Calculated properties

Na$_3$Ba$_2$SrBiSb$_2$ (space group Amm2) was studied in r²SCAN+rVV10, where its electron effective mass m$_e$* along the a direction equals 0.17 m0, its electron effective mass along the b axis equals 0.85 m0 and its electron mass parallel to the c-axis equals 0.94 m0.
Within r²SCAN with HSE06's shift, a-Al$_{0.38}$Nb$_{0.3}$Mg$_{0.18}$Hf$_{0.14}$O$_{1.78}$ (remark: a learned potential made the glass) is found to have a calculated Tauc gap energy E$_T$ of 4.449 eV and a n (λ = 633 nm) of 1.924.
ZrSn (space group Pnma) was studied in DFT (r2SCAN), where its mean interband ε″ (800–2500 nm) equals 37.
Within DFT (r2SCAN), Mn$_2$Ni$_3$Ge (space group R$\bar{3}$m) is found to have a real part of the relative permittivity at 633 nm of -2.5 and an imaginary permittivity ε″ at 633 nm of 22.
Within DFT (r2SCAN), Pr2Ni2Au (space group Cmmm) is found to have a density ρ of 9.44 g cm⁻³, an energy relative to competing phases of 12 meV per atom and an electronic density of states at the Fermi level N(E$_F$) of 0.79 per eV per atom.
Sc6UO12 (space group R-3) was studied in hybrid DFT (HSE06), where its calculated E$_g$ equals 3.92 eV.
A Te interstitial in ordered CdTe$_{0.2}$S$_{0.8}$ (space group I$\bar{4}$m2) (growth conditions most conducive to defect formation) was studied in r²SCAN+rVV10 with HSE06 band edges, where its formation energy in the +2 charge state with the Fermi level at the valence band maximum equals 1.13 eV.
Within hybrid DFT (HSE06), KNiIrBr6 (space group P312) is found to have a calculated E$_g$^dir of 3.25 eV and a calculated band gap with SOC of 2.96 eV.
The (100) surface plane of rubidium chlorochromate (RbCrO$_3$Cl) (space group P2$_1$/c) (terminated by O over Rb, from the bulk band edges) was studied in hybrid DFT (HSE06), where its surface IP equals 8.53 eV.
Within DFT (r2SCAN), ScPt$_2$Zn$_2$ (space group P2$_1$/m) is found to have a small-sphere absorption in water over the 400–700 nm range of 17 μm²/μm³ and a small-sphere absorption in water over the 700–1350 nm range of 5.3 μm²/μm³.
tetragonal SRO (space group I4/mcm) was studied in DFT (r2SCAN), where its T$_C$ equals 515 K, its magnetic transition temperature from mean-field theory (MFT) equals 757 K, its Curie–Weiss θ equals 757 K and its spin-wave bandwidth equals 457 meV. Experimentally, SrRuO3 (Pnma) has a Curie-Weiss temperature of 164 K (polycrystal, Curie-Weiss fit). Experimentally, SrRuO3 (perovskite, Pnma) has a Curie temperature of 160 K (approximate).
TaCrGe (space group P$\bar{6}$2m) was studied in PBEsol+DMFT, where its largest lasting magnetic moment of any d shell in the paramagnetic regime equals 0.279 μB, its highest instantaneous on-site magnetic moment of the d electrons equals 1.944 μB and its effective mass enhancement equals 1.280.
Within r²SCAN+SOC, Ta$_8$AlGaGe$_2$ (space group P422) (+1.2% biaxial strain parallel to (001)) is found to have an atomic volume of 17.0 Å³ per atom.
PtRh$_2$Te$_2$ (space group Ibam) was studied in DFT (r2SCAN), where its reflectivity (450 nm) equals 53 %, its reflectivity (550 nm) equals 53 %, its reflectivity (633 nm) equals 55 % and its reflectivity (650 nm) equals 56 %.
MnIBr$_4$ (space group C2/c) was studied in r²SCAN+U+rVV10, where its 3d-projected local density of states at the Fermi level per eV per manganese atom equals 0.31, its 5p-projected local density of states at the Fermi level per eV per iodine atom equals 0.53 and its 4p-projected local density of states at the Fermi level per eV per bromine atom equals 0.35.
amorphous Al39Hf37Zr24 oxide was studied in r²SCAN+rVV10 (remark: a learned potential made the glass), where its amorphous limit of thermal conductivity (Cahill–Pohl) at 300 K equals 1.1 W/m-K, its Cahill minimum lattice thermal conductivity κ$_{min}$ at high temperature equals 1.3 W/m-K, its longitudinal acoustic velocity equals 5.78 km s⁻¹ and its transverse sound velocity equals 3.02 km s⁻¹.
Na$_2$Mn$_3$PuS$_6$ (space group C2/m) was studied in hybrid DFT (HSE06), where its calculated E$_g$ equals 1.12 eV.
La$_3$AlC (space group Pm$\bar{3}$m) was studied in PET-MAD-S 1.6 (machine-learned potential), where its maximum zone-centre vibrational frequency of the computational cell equals 427.5 cm-1.
cobalt chloride (CoCl$_2$) (space group R$\bar{3}$m) was studied in r²SCAN+U+rVV10, where its exfoliation energy equals 13.5 meV Å⁻², its E$_{exf}$ equals 49 meV per atom, its single-layer ionisation potential equals 7.71 eV and its single-layer electron affinity equals 4.55 eV.
Cr on Mg's site in MgCrO4 (space group Cmcm) was studied in r²SCAN with HSE06 band edges, where its N$_{unpaired}$ (q = +2) equals 2, its N$_{unpaired}$ (q = +1) equals 3 and its N$_{unpaired}$ (q = 0) equals 4.
2H-WTe2 (space group P63/mmc) was studied in r²SCAN+rVV10, where its calculated E$_g$ equals 0.97 eV. Experimentally, WTe2 (1T' monolayer, Pmn21) has a band gap of 0.06 eV (monolayer, film, doped, ARPES).
Within hybrid DFT (HSE06), ZrVCl$_6$ (space group P$\bar{3}$1m) (wavelength: 589) is found to have an index of refraction at λ = 589 nm (HSE06) of 2.00 and a birefringence at 589 nm from the HSE06 band structure of 0.443.
Within DFT (r2SCAN), RbGeB$_3$O$_7$ (space group Pna2$_1$) is found to have a single-crystal elastic constant C44 of 32.9 GPa, a single-crystal elastic constant C55 of 10.5 GPa and a single-crystal elastic constant C66 of 28.4 GPa.
NaGaO2 (space group Pna21) was studied in DFT (r2SCAN), where its average Bader charge of Na equals 0.87 e, its average Bader charge of Ga equals 1.91 e and its average Bader charge of O equals -1.39 e.
quartz (silica) (space group P3$_2$21) (at 4.5 gigapascals) was studied in DFT (r2SCAN), where its Hill shear modulus equals 45.39 GPa, its E$_{VRH}$ equals 109.2 GPa, its second-order elastic constant C$_{11}$ equals 101.0 GPa, its second-order elastic constant C$_{12}$ equals 35.29 GPa and its second-order elastic constant C$_{13}$ equals 33.90 GPa. As measured, SiO2 (quartz, P3121) at ambient pressure has a shear modulus of 45 GPa, a Young's modulus of 76 GPa (single crystal, whisker, tensile along whisker axis), a C11 of 86.74 GPa (single crystal, 298 K) and a C12 of 6.7 GPa (single crystal). As measured, SiO2 (α-quartz, P3121) at ambient pressure has a C13 of 11.66 GPa (single crystal, 298 K, isothermal, constant electric field).
The (001) surface of (SF3)(BF4) (space group Cmc21) was studied in r²SCAN+rVV10, where its surface energy γ equals 0.14 J m-2.
MgV$_2$O$_4$ (space group C2/c) was studied in r²SCAN+U, where its energy above hull (E$_{hull}$) equals 64 meV per atom and its density ρ equals 4.25 g cm⁻³. When MgV2O4 (spinel, Fd-3m) is measured, the density is 4.246 g/cm³ (X-ray density).
the U$_2$Co$_2$Al(100) surface (space group P4/mbm) (terminated by half a plane of Al over Co) was studied in DFT (r2SCAN), where its Δz of surface Al (positive away from the slab center) equals -0.13 Å.
NbNi$_4$Ir (space group F$\bar{4}$3m) was studied in DFT (r2SCAN), where its single-crystal elastic constant C11 equals 435 GPa, its single-crystal elastic constant C12 equals 175 GPa and its single-crystal elastic constant C44 equals 137 GPa.
Within DFT (r2SCAN), La$_4$ZnSi$_3$ (space group Pmm2) is found to have a calculated E$_g$ of 0.00 eV.
Within DFT (r2SCAN), Ni$_5$IrZn$_2$ (space group P$\bar{1}$) is found to have a net magnetization of 0.37 μ_B/atom.
ScPt$_3$In$_2$ (space group Cmmm) was studied in DFT (r2SCAN), where its ε″ (interband, 3 eV) equals 13 and its ε″ (interband, 5 eV) equals 10.